Task: estimate the PBE+D4 result for Al1 Ga2 P1 Sb2 (space group I-4m2).
Answer: formation energy from the elements -0.14 eV atom⁻¹

When unstrained CaF2 (Fm-3m) is measured, the band gap is 11.92 eV.
Q: What does r²SCAN give for α-calcium difluoride (biaxially strained by +1.5% in the (001) plane)?
A: The computed band-gap energy is 7.84 eV.

Experiment gives CoAs (Cmcm) a volume of 13.43 Å³/atom (diffraction).
Q: What does DFT-LDA give for NiAs-type cobalt monoarsenide?
A: The V/N is 13.0 Å³ per atom.

Q: What does GGA-PBEsol give for stannite Cu2CdSiTe4?
A: The elastic stiffness c33 is 72.62 GPa, the elastic stiffness c44 is 31.12 GPa, the Voigt-Reuss-Hill Poisson ratio ν_VRH is 0.320, the polycrystalline longitudinal sound velocity is 3.825 km s⁻¹, the speed of sound (shear waves, polycrystal) is 1.966 km s⁻¹ and the Debye temperature from elastic constants is 217.6 K.

Task: estimate the r²SCAN result for Nb1 Ta1 W2 (space group Cmm2) (remark: without LO-TO splitting).
Answer: highest Γ-point phonon frequency 213 cm⁻¹

Experimentally, K2PtBr6 (Fm-3m) has a density of 4.57 g/cm³ (J1_1 type, X-ray density).
Q: What does r²SCAN+D3 give for cubic potassium bromoplatinate (space group Fm-3m)?
A: The theoretical density is 4.65 g/cm³ and the E_compound − E_competing phases is -87 meV per atom.

Task: estimate the GGA-PBE result for Hf1 O6 Pb2 Ti1 (space group Pmm2) (biaxially strained by -1% in the (001) plane).
Answer: computed band-gap energy 2.36 eV

Task: estimate the PBE+D3(BJ) result for GeC (space group R-3m) (+1.2% biaxial strain in the (0001) plane).
Answer: computed direct gap E_g,dir 1.319 eV